| formula | space group | case | method | remark | result | experimental value |
|---|---|---|---|---|---|---|
| Zn3TiSn2N6 | Pmc21, No. 26 | - | r²SCAN | - | heat of formation -0.40 eV/atom | - |
| Sc2MgZnGa2 | P-6m2, No. 187 | - | r²SCAN | - | mean atoms-in-molecules (AIM) basin volume for Sc 12.8 Å³; mean atoms-in-molecules (AIM) basin volume for Mg 6.6 Å³; mean atoms-in-molecules (AIM) basin volume for Zn 18.8 Å³; mean atoms-in-molecules (AIM) basin volume for Ga 29.8 Å³ | - |
| F-43m VFeSb(100) on Pm-3m Mg3NF3(100) | - | - | r2SCAN+rVV10 | - | separation work 1.57 J/m²; shortest nearest-neighbor distance across the interface 1.85 Å; interface dipole Δ 0.93 eV | - |
| La2Al3Si4 | Cmce, No. 64 | - | r²SCAN | - | density of states at the Fermi level 0.31 per eV per atom | - |
| HfO2 | Pca21, No. 29 | Sr–vacancy complex (Sr_Hf–Vac_O) | HSE06 | - | (0/−) acceptor level above the valence band 4.29 eV; (0/−) acceptor level below the conduction band 1.79 eV; (−/2−) double acceptor level above the valence band 4.91 eV; (−/2−) double acceptor level below the conduction band 1.18 eV; (2−/4−) transition level above the valence band 5.57 eV; (2−/4−) transition level below the conduction band 0.51 eV | - |
| Cs2Sn2Te2Se | C2/m, No. 12 | - | r2SCAN+rVV10 | - | heat of formation -0.81 eV/atom | - |
| ZnSnBr4 | C2/c, No. 15 | - | r2SCAN+rVV10 | - | minimum zinc–bromine bond distance d_min 2.40 Å; minimum tin–bromine bond distance d_min 2.77 Å | - |
| Cd0.979Sr0.021S | P63mc | random alloy | HSE06 | - | calculated VBM–CBM gap 2.26 eV | - |
| Sn5GeSe6 | C2/m, No. 12 | - | r2SCAN+rVV10 | - | volume 26.0 Å³/atom | - |
| Zr3Ga5 | Cmcm, No. 63 | - | r²SCAN | - | reflectivity (450 nm) 51 %; reflectivity (550 nm) 49 %; reflectivity (633 nm) 50 %; reflectivity (650 nm) 51 % | - |
| Sn2P2Se6 (0 1 1) | P21/c, No. 14 | outermost layer Se, subsurface Sn | r2SCAN+rVV10 | - | surface energy per unit area 0.23 J/m² | - |
| SrPt3Ag2 | P6/mmm, No. 191 | - | SevenNet-0 (machine-learned potential) | without LO-TO splitting | maximum zone-center phonon frequency (no LO-TO splitting) 204 1/cm | - |
| Th3P4-type Nd3S4 (1 1 0) | - | outermost layer a half-occupied layer of Nd, subsurface S | r²SCAN | - | electron work function 2.63 eV | - |
| V2Fe | P-3m1, No. 164 | - | SevenNet-l3i5 (machine-learned potential) | - | elastic constant C44 48.26 GPa; Poisson's ratio ν_H in the Hill approximation 0.328; longitudinal wave velocity of the polycrystalline aggregate 5.532 km/s; polycrystalline transverse sound velocity 2.799 km/s; Debye characteristic temperature from elastic data 404.5 K | - |
| Cu2SnBr6 | R-3, No. 148 | under 8 GPa | LDA | without LO-TO splitting | maximum zone-center phonon frequency (no LO-TO splitting) 228 1/cm | - |
| Y4Ru3In | P4/mmm, No. 123 | - | r²SCAN | - | imaginary part of the dielectric constant due to interband transitions at 3 eV 11; imaginary part of the dielectric constant due to interband transitions at 5 eV 9.0 | - |
| La7Sn3C2 | Cmmm, No. 65 | - | r²SCAN | - | imaginary part of the dielectric constant due to interband transitions at 0.5 eV 33; imaginary part of the dielectric constant due to interband transitions at 0.75 eV 25; imaginary part of the dielectric constant due to interband transitions at 1 eV 18; imaginary part of the dielectric constant due to interband transitions at 1.25 eV 16; imaginary part of the dielectric constant due to interband transitions at 1.5 eV 19; imaginary part of the dielectric constant due to interband transitions at 2 eV 19 | - |
| RbHI2 | I4/mcm, No. 140 | - | G0W0+BSE | - | lowest direct exciton binding energy 0.707 eV; refractive index n at 589 nm with electron-hole interaction 1.948 | - |
| kermesite (Sb2OS2) | - | (1 0 -1) face, outermost layer S, subsurface S and 2 Sb, from the bulk band edges | r2SCAN+rVV10 | - | surface ionization energy 5.39 eV | - |
| Cu4TiSe4 | I-42m | (101) surface, ending in half a plane of Cu over Se, Cu, Se and CuTi, from the bulk band edges | HSE06 | - | conduction band minimum below the vacuum level 3.22 eV | - |
| clinoenstatite (MgSiO3) | P21/c, No. 14 | - | r2SCAN+rVV10 | - | volume 10.3 Å³/atom | volume 10.45 Å³/atom (diffraction) |
| Mg4Rh3 | I4/mmm | - | r²SCAN | - | bulk modulus K 92 GPa | - |
| CeNpS3 | Pnma, No. 62 | - | r²SCAN | - | volume 23.8 Å³/atom | - |
| Tl2CuCdF6 | I4/mmm | - | r2SCAN+U | - | mean Bader effective charge Q_B of Tl 0.89 e; mean Bader effective charge Q_B of Cu 1.44 e; mean Bader effective charge Q_B of Cd 1.49 e; mean Bader effective charge Q_B of F -0.79 e | - |
| BaPd2Si2 | Cmcm, No. 63 | - | r²SCAN | - | mean Bader effective charge Q_B of Ba 1.34 e; mean Bader effective charge Q_B of Pd -0.83 e; mean Bader effective charge Q_B of Si 0.16 e | - |
| SrCO3 | R3m, No. 160 | under biaxial strain of -1.5% in the (11-20) plane | DD-r2SCANH | - | calculated VBM–CBM gap 8.31 eV | - |
| Sr3In4Bi4 | Immm, No. 71 | - | r2SCAN+rVV10 | - | N(E_F) including spin-orbit coupling 0.29 per eV per atom | - |
| La2SeF2Cl2 | R-3m | sheet, 1 layer | r2SCAN+D3(BJ) | - | cleavage energy 0.23 J/m² | - |
| TaNi6Cu | P-6m2, No. 187 | - | PBEsol | - | density of states N(E) averaged over approximately E_F ± 0.2 eV 0.982 states/eV per atom; polycrystalline shear modulus in the Voigt-Reuss-Hill approximation 82.61 GPa; modulus of elasticity (Hill average) 221.1 GPa; elastic constant C11 344.7 GPa; elastic constant C12 183.8 GPa; elastic constant C13 148.2 GPa | - |
| GeSb2Se2Te2 | R-3m, No. 166 | under biaxial strain of -2% in the (10-10) plane | PBEsol | - | volume 25.8 Å³/atom | - |
| SrPdAl11 | C2/m, No. 12 | - | r²SCAN | - | imaginary part of the dielectric constant due to interband transitions at 3 eV 13; imaginary part of the dielectric constant due to interband transitions at 5 eV 3.6 | - |
| CaZrV2O7 | C2, No. 5 | - | r2SCAN+U | - | Curie transition temperature 15 K; T_ord (mean field) 268 K; Weiss temperature θ_W 268 K; bandwidth of the spin-wave dispersion 273 meV; spin wave stiffness D 33 meV Å²; A_ex 0.18 pJ/m | - |